Computed values

When Ga1 Ir5 Mg2 Si2 in P4/mbm, #127 is calculated with r2SCAN, the optical absorption per unit volume of a small spherical particle in water between 400 and 700 nm is 19 μm²/μm³ and the optical absorption per unit volume of a small spherical particle in water between 700 and 1350 nm is 6.0 μm²/μm³. When O on Br's site in K8At5Br3 in R-3m is calculated with r2SCAN+rVV10 with HSE06 band edges, the charge-state transition level (+/0) referenced to the VBM is 0.81 eV, the charge-state transition level (+/0) under the CBM is 3.21 eV, the charge-state transition level (0/-) referenced to the VBM is 1.72 eV and the charge-state transition level (0/-) under the CBM is 2.29 eV. We ran BEEF-vdW, on RPBE's structures on a MAX-phase Nb2GaC(0001) slab (slab: large) and found that its ΔE_ads of H* (DFT, BEEF-vdW) is -1.04 eV. When Pd1 Rh1 Zn6 in P4/mmm, #123 is calculated with r2SCAN, the hyperbolic spectral bandwidth Δ(ħω) is 0.00 eV and the mean ε2 over 800–2500 nm (interband only, no Drude term) is 23. We ran r2SCAN on Cr1 Ir2 Mn1 in Pmm2, #25 and found that its density of states at the Fermi energy including spin-orbit interaction is 0.66 per eV per atom and its cohesive energy E_c including the spin-orbit interaction is 5.20 eV atom⁻¹. When Ho1 Ni1 Sn1 in Pnma, #62 is calculated with r2SCAN, the shear modulus is 47.1 GPa, the modulus of elasticity is 122 GPa, the ν is 0.30, the crystal density is 9.54 g cm⁻³, the bulk modulus (K) is 99.5 GPa and the universal anisotropy is 0.42. When BaGaAlSe4 in P4/nbm is calculated with r2SCAN, the min. optical phonon freq. at Γ (imag. as negative) is 34.63 cm^-1. We ran r2SCANh on Ag16 B8 Ga7 S32 Y1 in I-4, #82 and found that its volume per atom is 19.1 Å³/atom. We ran HSE06 on O9 Sr3 W2 in C2/c, #15 and found that its formation enthalpy is -2.69 eV atom⁻¹. We ran PET-OMat-S+D3(BJ) (machine-learned potential) on Sb2 Se1 Te2 in P2/m, #10 and found that its volume per atom is 29.8 Å³/atom. Experiment gives Sb2 Se1 Te2 (R-3m) a volume of 30.32 Å³/atom (302 K, diffraction). When Al1 In2 P3 in I-4m2, #119 is calculated with r2SCAN+SOC, the intrinsic a-axis thermopower at 900 K is -410 μV/K. We ran r2SCAN on Ba1 Ga4 Pd2 Rh1 in R-3m, #166 and found that its nearest-neighbour bond length d(Pd–Ga) is 2.60 Å, its nearest-neighbour bond length d(Rh–Ga) is 2.61 Å and its nearest-neighbour bond length d(Ba–Ga) is 3.37 Å. We ran r2SCAN on gallium in contact with a-Al2O3 (remark: a learned potential made the glass; this method failed a lab check: effective work function on HfO₂) and found that its EWF is 3.983 eV. We ran r2SCAN+rVV10 on the orthorhombic strontium zirconate (001)/copper indium diselenide (110) interface and found that its work per unit area to separate the interface into two free surfaces is 1.03 J/m^2, its minimum distance across the interface d_min is 1.94 Å and its potential step due to the interface dipole is -1.04 eV. We ran r2SCAN on Co2 Hf1 Si2 in I4/mmm, #139 (biaxially strained by +2% in the (110) plane) and found that its min. optical phonon freq. at Γ (imag. as negative) is 124.4 cm^-1. We ran r2SCAN+rVV10 on matlockite-type EuIF and found that its net magnetization is 1.06 T. When S1 Sc2 in P-3m1, #164 is calculated with r2SCAN, the min. optical phonon freq. at Γ (imag. as negative) is 177.7 cm^-1. When Al2 Br8 Rh1 in C2/m, #12 is calculated with r2SCAN+rVV10, the principal component of the electric field gradient at the aluminum site is 1.71 ×10²¹ V/m², the asymmetry parameter η of the Al EFG tensor is 0.71, the absolute value of the nuclear quadrupole coupling constant of aluminum is 6.05 MHz, the highest-frequency Al NQR line is 1.68 MHz, the principal component of the electric field gradient at the rhodium site is -8.99 ×10²¹ V/m² and the asymmetry parameter η of the Rh EFG tensor is 0.12. When Au5 Pt1 in Cmmm, #65 (biaxially strained by -1.2% in the (100) plane) is calculated with PBEsol, the min. optical phonon freq. at Γ (imag. as negative) is 75.38 cm^-1. We ran r2SCAN on As1 Be2 P3 Si2 in C2, #5 and found that its shear modulus is 73.2 GPa, its modulus of elasticity is 175 GPa, its ν is 0.20, its crystal density is 2.92 g cm⁻³, its bulk modulus (K) is 95.6 GPa and its universal anisotropy is 0.27. When Cs1 Na2 P1 Se4 in I-42m, #121 is calculated with r2SCAN+rVV10, the occupation n_5p per Cs atom is 6.0, the normalized first moment of the occupied Cs 5p projected density of states about the VBM is -7.50 eV, the occupation n_3p per P atom is 2.9, the occupation n_4p per Se atom is 4.8 and the normalized first moment of the occupied Se 4p projected density of states about the VBM is -1.54 eV. When C8H4N4S2 in P21/c is calculated with r2SCAN+rVV10, the volume per atom is 11.6 Å³/atom. Experimentally, it has a volume of 12.11 Å³/atom (163 K, diffraction). We ran r2SCAN on Ga2 Mg1 N4 Si1 in I-42m, #121 (remark: signs depend on the cell's orientation) and found that its nonlinear optical coefficient d14 is -3.39 pm/V. We ran r2SCAN on Ba1 Na6 O4 in P4_2/nmc, #137 and found that its calculated smallest direct band-gap energy E_g,dir is 2.29 eV.